DFT results

At the r²SCAN level, Hf1 Ta4 W5 in #123 ([100]–[001] shear strain: +3.6%) shows an average DOS within approximately ±0.2 eV of the Fermi level of 0.879 states/eV per atom, a strain-induced change in total energy of 4.972 meV/atom and a shearing stress (τ) of 2.579 GPa.
At the r²SCAN level, Al3 Pd1 Zn1 in #64 shows a mean atomic volume of 15.9 Å3/atom.
According to r²SCAN, Ag2 S3 Si1 in #9 has a bulk modulus K of 58 GPa.
According to HSE, Ba4 O3 in #215 (+3.6% (111) biaxial strain) has a calculated band-gap energy of 0.41 eV.
At the r²SCAN level, Mg1 N6 Sc2 Ta3 in #12 shows an average atomic basin volume of magnesium from Bader analysis of 4.5 Å^3, an average atomic basin volume of scandium from Bader analysis of 8.5 Å^3, an average atomic basin volume of tantalum from Bader analysis of 10.9 Å^3 and an average atomic basin volume of nitrogen from Bader analysis of 12.3 Å^3.
At the Boltzmann equation in r2SCAN+rVV10 level, chalcopyrite LiInTe2 in I-42d shows an off-diagonal share of the lattice thermal conductivity at room temperature from r2SCAN Boltzmann transport of 1.57 %, a lattice thermal conductivity anisotropy ratio κ_max/κ_min at room temperature (BTE, r2SCAN) of 1.33, a smallest eigenvalue of the κ_L tensor at room temperature (r2SCAN-BTE) of 3.93 W m⁻¹ K⁻¹, an average phonon linewidth-to-frequency ratio at room temperature from the Boltzmann transport equation with r2SCAN of 1.32 % and an orientation-averaged phonon thermal conductivity at room temperature from r²SCAN Boltzmann transport calculations of 4.37 W m⁻¹ K⁻¹.
At the r2SCAN+rVV10 level, NiTh5Se4 in I4/m shows an average partial charge on nickel by Bader partitioning of -2.10 e, an average partial charge on thorium by Bader partitioning of 1.65 e and an average partial charge on selenium by Bader partitioning of -1.54 e.
According to GLLB-SC, B1 Cd1 H5 in #15 (remark: doubtful) has a directionally averaged hole effective mass (harmonic mean) of 1.231 m_0.
At the r²SCAN level, a neutral copper antisite on the silicon site in Cu2 Si1 Te3 in #8 (30-site supercell) shows an avg. 1NN radial relaxation around the defect (+ outward, − inward) of -0.018 Å and a largest displacement of a host atom of 0.078 Å.
At the r²SCAN level, Ge6 Ho1 Mn6 in #191 (remark: 4f moments left out) shows a d(log moment)/d(log volume) of 1.02 and a bulk modulus −V(∂P/∂V) of 134 GPa.
According to r²SCAN, In1 O4 Zn2 in #10 (remark: the magnetic order is undecided) has a magnetization M of 0.05 μ_B/atom.
According to HSE06 with r2SCAN's spin-orbit shift, a LaOCl/PtS2 van der Waals heterostructure has a calculated bandgap of PtS2 of 2.62 eV and a calculated bandgap of LaOCl of 5.90 eV.
At the r²SCAN level, Ba1 Mo2 O8 Rb2 in #166 shows an abs(C_Q) for Ba of 114 MHz, a maximum barium nuclear quadrupole resonance (NQR) frequency of 57.2 MHz, an electric field gradient V_zz at Mo of 2.45 ×10²¹ V/m², a quadrupole asymmetry parameter for molybdenum of 0.00, an abs(C_Q) for Mo of 1.30 MHz and a maximum molybdenum nuclear quadrupole resonance (NQR) frequency of 0.390 MHz.
At the r2SCAN+U level, Mn1 O4 Zr1 in #13 shows a C11 of 385 GPa, a C12 of 133 GPa, a C13 of 162 GPa, a C22 of 273 GPa, a C23 of 108 GPa and a C33 of 430 GPa.
At the HSE level, In on Cd's site in Cu2CdGeSe4 in Pmn21 shows an E(1+/0) - E_VBM of 0.94 eV and an E_CBM - E(1+/0) of 0.00 eV.
According to r²SCAN, Na2 S6 Sc2 Zr1 in #12 has an electric field gradient V_zz at Na of -0.29 ×10²¹ V/m², a quadrupole asymmetry parameter for sodium of 0.09, an abs(C_Q) for Na of 0.740 MHz, a maximum sodium nuclear quadrupole resonance (NQR) frequency of 0.371 MHz, an electric field gradient V_zz at Sc of 0.44 ×10²¹ V/m² and a quadrupole asymmetry parameter for scandium of 0.02.
At the HSE level, Ag1 Cs1 P1 Se3 in #14 shows a calculated E_g^dir of 2.66 eV and a calculated band-gap energy (incl. SOC) of 2.40 eV. In experiments on it, the band gap is 2.55 eV (powder, 295 K, diffuse reflectance).
According to r²SCAN, Hf1 In1 O6 Ta1 in #163 (evaluated at temperature T = 300 K) has an a-axis lattice thermal conductivity of a single 100 nm grain of 5.0 W m⁻¹ K⁻¹, a phonon thermal conductivity in the b direction inside one 100 nm grain of 5.0 W m⁻¹ K⁻¹ and an intragrain lattice thermal conductivity along c for a grain size of 100 nm of 3.9 W m⁻¹ K⁻¹.
At the r²SCAN level, Co1 Cu1 S4 Si1 in #74 shows a band center ε_3p − E_VBM of occupied S states of -4.18 eV.
At the Stillinger-Weber (force field) level, ordered ZnSe0.5Te0.5 in #31 shows a min. optical phonon freq. at Γ (imag. as negative) of 69.09 cm-1.
At the r²SCAN level, Al3 Si2 Y2 in #12 shows a lattice constant a of 10.17 Å, a lattice parameter b of 4.041 Å, a lattice parameter c of 6.614 Å, a crystal density of 3.925 g/cm^3, a mean NN distance of 2.636 Å and a lattice angle β of the conventional cell of 101.2 deg. Measurements on it find a = 10.22, b = 4.035, c = 6.617 Å (X-ray diffraction, on the paper's own axes).
At the LDA level, Ga1 Rh1 Ru1 Ta1 in #216 (lattice fixed to that of ZrRuRhGa) (remark: without LO-TO splitting) shows a highest phonon wavenumber at q = 0 (without LO–TO splitting) of 174 cm-1.
At the r2SCAN+rVV10 level, Al6 As4 S4 Zn1 in #119 shows a calculated band-gap energy of 1.82 eV.
According to r²SCAN, amorphous W0.78Al0.22 alloy (remark: a learned potential made the glass; some cells are partly ordered; this method failed its lab check) has a total thermal conductivity at 100 K of 1.84 W m⁻¹ K⁻¹, a total thermal conductivity at 150 K of 2.60 W m⁻¹ K⁻¹, a total thermal conductivity at 200 K of 3.33 W m⁻¹ K⁻¹, a total thermal conductivity at 250 K of 4.07 W m⁻¹ K⁻¹, a total thermal conductivity at 400 K of 6.28 W m⁻¹ K⁻¹ and a total thermal conductivity at 500 K of 7.79 W m⁻¹ K⁻¹.
According to r²SCAN, La3Mn2Ge7 in Cmmm has a Mn–Ge nearest-neighbor distance of 2.44 Å and a La–Ge nearest-neighbor distance of 3.13 Å.
At the r2SCAN+rVV10 level, K4Ba2GeP4 in Cc shows an average atomic basin volume of potassium from Bader analysis of 23.6 Å^3, an average atomic basin volume of barium from Bader analysis of 29.0 Å^3, an average atomic basin volume of germanium from Bader analysis of 16.9 Å^3 and an average atomic basin volume of phosphorus from Bader analysis of 41.0 Å^3.
According to PBEsol+DMFT at 600 K, N4 Nb3 Ti1 in #221 has a DMFT magnetic-ion character of the band-edge states (lesser of the two edge values, 0 if there is no gap or a broad band defines it) of 0.00 %.
According to r²SCAN, Ag1 O8 Ta3 in #14 has a conduction-band effective mass at 6° from the c axis of 2.1 m_0, an electron m* (∥ b) of 4.6 m_0 and an effective mass of conduction electrons along a direction inclined 6° to the reciprocal lattice vector a* of 6.8 m_0.
At the r2SCAN+rVV10 level, Cl6 Cs2 Re1 in #225 (evaluated at temperature T = 300 K) shows a median mean free path of heat-carrying phonons of 15 nm, a κ-weighted median phonon speed of 1.4 km/s and a median relaxation time of heat-carrying phonons of 9.1 ps.
According to r²SCAN, Ba3 Ga3 In1 in #12 has a d_NN(Ga–Ga) of 2.50 Å, an In–Ga nearest-neighbor distance of 2.86 Å and a Ba–Ga nearest-neighbor distance of 3.41 Å.
According to HSE, Ba5Au2O8 in I4/mmm has a calculated E_g^dir of 2.85 eV and a calculated band-gap energy (incl. SOC) of 2.86 eV.
According to GGA-PBEsol, TiAu2Cu in P4/mmm has a second-order elastic constant C12 of 144.7 GPa, a second-order elastic constant C13 of 164.1 GPa, a second-order elastic constant C33 of 180.1 GPa, a second-order elastic constant C44 of 93.74 GPa, a highest spin magnetic moment among all atomic sites of 0.504 Bohr magnetons and a Voigt-Reuss-Hill Poisson ratio ν_VRH of 0.401.